Calculated properties

We ran PBEsol on Na7LiO4 (P-43m) and found that its one-third of the trace of the high-frequency dielectric tensor is 3.191, its directionally averaged long-wavelength refractive index is 1.786 and its extraordinary minus ordinary refractive index is 0.000.
When ScYO3 (Cm) is calculated with r²SCAN, the one-third of the trace of the high-frequency dielectric tensor is 4.046 and the directionally averaged long-wavelength refractive index is 2.011.
We ran PBEsol on Cd2BeSeTe2 (I-4m2) (remark: doubtful) and found that its one-third of the trace of the high-frequency dielectric tensor is 8.284 and its directionally averaged long-wavelength refractive index is 2.878.
When tetragonal HfO2 is calculated with PBEsol, the one-third of the trace of the high-frequency dielectric tensor is 5.133. In experiments on HfO2 (phase not stated), the electronic permittivity is 4 (from refractive index squared).
When zinc blende BP (under biaxial strain of +3% in the (001) plane) is calculated with PBE, the one-third of the trace of the high-frequency dielectric tensor is 9.253, the directionally averaged long-wavelength refractive index is 3.042 and the extraordinary minus ordinary refractive index is -0.112. When unstrained BP (F-43m) is measured, the refractive index is 3.1 (at 589 nm). When unstrained BP (zinc-blende, F-43m) is measured, the electronic permittivity is 8.2.
When zinc blende ZnS is calculated with PBEsol, the one-third of the trace of the high-frequency dielectric tensor is 6.085, the directionally averaged long-wavelength refractive index is 2.467 and the extraordinary minus ordinary refractive index is 0.000. When it is measured, the electronic permittivity is 5.14 (zincblende) and the refractive index is 2.37 (at 589 nm). When ZnS (wurtzite, P63mc) is measured, the size of the birefringence is 0.004 (single crystal, at 1400 nm).
When Ba2ZnWO6 (Fm-3m) is calculated with PBEsol, the one-third of the trace of the high-frequency dielectric tensor is 4.989, the directionally averaged long-wavelength refractive index is 2.234 and the extraordinary minus ordinary refractive index is 0.000.
We ran PBEsol on HfTiO4 (P-421m) and found that its one-third of the trace of the high-frequency dielectric tensor is 6.153, its directionally averaged long-wavelength refractive index is 2.481 and its extraordinary minus ordinary refractive index is 0.141. Measurements on HfTiO4 (orthorhombic, Pbcn) find a refractive index of 2.2 (film, at 550 nm, annealed, XPS Hf:Ti 0.38:0.62).
When InBN2 (P-4m2) (-2% biaxial strain in the (001) plane) is calculated with PBEsol (remark: doubtful), the one-third of the trace of the high-frequency dielectric tensor is 9.028, the mean phonon thermal conductivity κ_ph at a temperature of 300 K is 56.13 W/(m·K), the lattice contribution to the thermal conductivity normal to the c axis at 300 K is 63.62 W/(m·K), the lattice thermal conductivity parallel to c (300 K) is 41.15 W/(m·K), the orientation-averaged phonon thermal conductivity at 300 K for isotopically pure material is 56.96 W/(m·K) and the directionally averaged long-wavelength refractive index is 3.005.
When CdIn2Se4 (P-42m) is calculated with PBEsol (remark: doubtful), the one-third of the trace of the high-frequency dielectric tensor is 8.173 and the directionally averaged long-wavelength refractive index is 2.859.
When AlB2P2As (I-4m2) is calculated with PBEsol (remark: doubtful), the one-third of the trace of the high-frequency dielectric tensor is 10.41 and the directionally averaged long-wavelength refractive index is 3.227.